Calculated properties

We ran r2SCAN+rVV10 on AsS5F (#1) and found that its bulk modulus is 20 GPa. We ran r2SCAN with HSE06 band edges on interstitial Cu in YCuSe2 (P2/m) and found that its transition level above valence band (+1/0) is 1.58 eV and its transition level below conduction band (+1/0) is 0.02 eV. We ran r²SCAN on amorphous Si65Al29Ti6 oxide (remark: a learned potential made the glass) and found that its formation energy is -2.965 eV/atom. When the monoclinic ZrO2(110)/β-Lu2Si2O7(110) interface is calculated with r2SCAN+rVV10, the work of separation is 1.78 J/m², the shortest distance across is 2.09 Å and the interface dipole is -0.68 eV. We ran r²SCAN on Rb6Si10O23 (#38) and found that its theoretical band gap is 5.1 eV. We ran HSE on a P_{O} center (site 1 of 4) in K3V5O14 (#157) (1-in-28 replacement) (remark: doubtful) and found that its theoretical widest gap near the Fermi level is 1.058 eV. When a V_{Mg} center in tetragonal Sr2MgWO6 (Δμ at the growth limit of lowest defect ΔH_f) is calculated with r2SCAN with HSE06 band edges (remark: further charges may be stable), the formation energy with Fermi level at valence band top (charge +1) is 2.74 eV, the formation energy with Fermi level at valence band top (charge 0) is 4.54 eV and the formation energy with Fermi level at valence band top (charge -2) is 6.20 eV. We ran r2SCAN+rVV10 with HSE06 band edges on N on Se's site in CdGaSbSe (R3m) and found that its transition level above valence band (0/-1) is 0.03 eV and its transition level below conduction band (0/-1) is 0.94 eV. When Rb3NaCa2F9 (#164) is calculated with HSE, the theoretical band gap is 0.0 eV. We ran r2SCAN+U on LiVO(PO4)·2H2O (Cmce) and found that its energy above hull is 16 meV/atom and its density is 2.65 g/cm³. When Sr8P5Br (#82) is calculated with r2SCAN+rVV10, the field gradient Vzz (Br) is 1.40 ×10²¹ V/m², the field gradient's asymmetry (Br) is 0.00, the quadrupole coupling size (Br) is 10.5 MHz and the highest NQR line (Br) is 5.23 MHz. We ran r2SCAN+U on MnGaAlO4 (#63) (at 600 kelvin) and found that its lattice thermal conductivity (a) is 5.4 W/(m K), its lattice thermal conductivity (b) is 4.8 W/(m K) and its lattice thermal conductivity (c) is 10 W/(m K). We ran Boltzmann equation in r2SCAN, with Hg's mass set to 65.4 on ordered Mg0.5Hg0.5Te (#122) (temperature: 300, mass of: Hg, mass: 65.4) and found that its share of the lattice thermal conductivity that is tunnelling between modes at 300 K by the Boltzmann equation in r2SCAN, with one element's mass changed is 5.19 %, its share of the heat-carrying phonons' scattering that is by four-phonon collisions at 300 K by the Boltzmann equation in r2SCAN, with one element's mass changed is 35.7 %, its free path beyond which half of the heat is carried at 300 K by the Boltzmann equation in r2SCAN, with one element's mass changed is 73.2 nm, its lattice thermal conductivity along a at 300 K by the Boltzmann equation in r2SCAN, with one element's mass changed is 1.83 W/(m K), its lattice thermal conductivity along b at 300 K by the Boltzmann equation in r2SCAN, with one element's mass changed is 1.83 W/(m K) and its lattice thermal conductivity along c at 300 K by the Boltzmann equation in r2SCAN, with one element's mass changed is 1.75 W/(m K). We ran HISS on the (110) face of inverse Heusler Fe2CoSi (5.9 Å thin film) and found that its work function is 4.7 eV. We ran r²SCAN on ordered LaGa0.25Al0.75 (#25) and found that its shear modulus is 15.9 GPa, its Young's modulus is 42.5 GPa, its Poisson ratio is 0.34, its density is 4.99 g/cm³, its hydrostatic bulk modulus is 44.2 GPa and its universal anisotropy index is 9.6. When CdCrSnS4 (Imma) is calculated with r²SCAN, the resistivity times mean free path along worst axis is 48.9 ×10⁻¹⁶ Ω m² and the spin polarisation of current is 4 %. When B2 FeRh (Pm-3m) is calculated with r²SCAN, the mean on site force constant (Fe) is 149 N/m and the mean on site force constant (Rh) is 161 N/m. Experimentally, PtO2 (P-3m1) has a band gap of 1.8 eV (nanostructure, quoted from Jin et al.). We ran evGW@r2SCAN on PtO2 (P63mc) (-1% biaxial strain in the (0001) plane) and found that its theoretical band gap is 3.4 eV. We ran r²SCAN on TiPdAl (#194) (remark: metallic, and in good metals electrons carry most of the heat) and found that its Debye temperature is 363 K and its minimum lattice thermal conductivity is 0.99 W/(m K). We ran r2SCAN+rVV10 on the tetragonal AgGaSe2(110)/tetragonal MgSiAs2(110) heterointerface (remark: not checked against measurements) and found that its valence offset (film less substrate) is -0.09 eV and its conduction offset (film less substrate) is -0.72 eV. When TiPd7 (#225) (biaxially strained by +1.5% in the (001) plane) is calculated with GFN1-xTB (tight binding), the volume is 16 Å³ per atom. When KTaAs2 (R-3m) is calculated with r²SCAN, the density is 6.50 g/cm³, the energy above competing phases is 85 meV/atom, the cohesive energy is 4.17 eV/atom and the states at Fermi level is 0.26 per eV per atom. We ran r2SCAN+rVV10 on SrZnPBr (#166) and found that its electron density of states mass is 0.54 m_e, its effective density of conduction states at 300 K is 9.9e+18 per cm³, its distance to the next conduction band is 1.17 eV, its hole mass is 0.90 m_e, its hole density of states mass is 2.2 m_e and its effective density of valence states at 300 K is 8.4e+19 per cm³. We ran r²SCAN on CaLaN4 (#5) and found that its states at the Fermi level is 0.47 per eV per atom. We ran r²SCAN on Ta6Mo5Ir (#71) and found that its states at the Fermi level is 0.50 per eV per atom. We ran r²SCAN on PdPt2Sn6 (P-3m1) and found that its energy of formation is -0.4 eV per atom. We ran r²SCAN on the (100) surface of Pt3In7 (Im-3m) (ending in half a plane of In over PtIn4) and found that its tensile surface stress averaged over directions is 0.5 N/m. When hole-type charge carriers in Ba2MgBi2 (#72) is calculated with HSE06 + spin-orbit coupling, the Seebeck coefficient at 300 K (doping 1e+18 per cm³) is 421 μV/K, the Seebeck coefficient at 300 K (doping 1e+19 per cm³) is 236 μV/K, the Seebeck coefficient at 300 K (doping 1e+20 per cm³) is 99 μV/K and the Seebeck coefficient at 300 K (doping 1e+21 per cm³) is 30 μV/K. Experimentally, CaMnGe (P4/nmm) has a volume of 21.53 Å³/atom (diffraction). We ran r²SCAN on CaMnGe (#129) and found that its zero point swelling is 0.53 % of volume, its volume at 300 K is 21.66 Å³/atom, its density at 300 K is 4.28 g/cm³, its static bulk modulus is 56 GPa, its bulk modulus at 0 K is 55 GPa and its bulk modulus at 300 K is 54 GPa. We ran r²SCAN on FeRh2Ir9 (#123) and found that its volume is 14 Å³ per atom. We ran r2SCAN+rVV10 on Ba2Bi4Sb (#139) and found that its interband ε2 (3 eV) is 5.4 and its interband ε2 (5 eV) is 4.6. When the tetragonal TaO2(100)/trigonal GaPO4(0001) interface is calculated with r2SCAN+rVV10, the shortest distance across is 1.98 Å and the interface dipole is -0.46 eV.